Task: estimate the DFT (r2SCAN) result for AlInN2 in P-4m2 (+3% axial strain in the [100] direction).
Answer: lowest zone-centre optic mode frequency (negative when imaginary) 213.4 cm^-1, mean electronic dielectric constant ε∞ 5.734 and long-wavelength refractive index n∞ averaged over polarisation directions 2.395

Q: What does r2SCAN+U give for InPuO4 in Cmmm?
A: The Pu spin moment magnitude (with SOC) is 2.59 μ_B.

Task: estimate the DFT (r2SCAN) result for Y3Ag4AsS8 in R-3m.
Answer: ΔEf -1.15 eV per atom

Task: estimate the DFT (r2SCAN) result for Sc2Pd2Al in Immm.
Answer: bare Drude plasma energy 4.37 eV, lowest principal unscreened plasma frequency 2.30 eV, position of the lowest plasmon resonance 12.64 eV, −Re(ε)/Im(ε) at a wavelength of 633 nm 0.39, percentage of solar radiation absorbed by an opaque slab 42 % and T_lum (film thickness 10 nm) 38 %

Task: estimate the DFT (r2SCAN) result for Pd5SnP in P4/mmm.
Answer: ΔEf -0.56 eV per atom

Task: estimate the DFT-PBEsol result for AgAlSe2 in P3m1 (biaxial ε∥ = -1.5%, (0001) plane).
Answer: atomic volume 20.4 Å^3/atom
In experiments on unstrained AgAlSe2 (I-42d), the volume is 23.83 Å³/atom (diffraction).

Task: estimate the r2SCAN+rVV10 result for Sr3Ag2Sb4 in C2/m.
Answer: CIELAB lightness L* 68, CIELAB a* 6, yellowness (b*) -5 and chroma in the CIE L*a*b* colour space 8

Q: What does r2SCAN with spin–orbit coupling give for V2MoRu3 in P4/mmm?
A: The m_orb(V) for M ∥ c is 0.003 μ_B, the m_orb(Mo) for M ∥ c is -0.005 μ_B, the local orbital moment on V for spin quantisation along the a axis is -0.001 μ_B and the local orbital moment on Mo for spin quantisation along the a axis is -0.002 μ_B.